crystal; space group; functional; estimated Stokes shift for trivalent cerium [eV]; estimated FWHM of each of the two Ce³⁺ emission bands at room temperature [meV]
Lu6Ge4O17; P2/c; an estimate of Ce³⁺'s light (r²SCAN+U ΔSCF and a learned potential's force constants); 0.61; 329
SrMg2Ga2N4; Cm; an estimate of Ce³⁺'s light (r²SCAN+U ΔSCF and a learned potential's force constants); 0.11; 135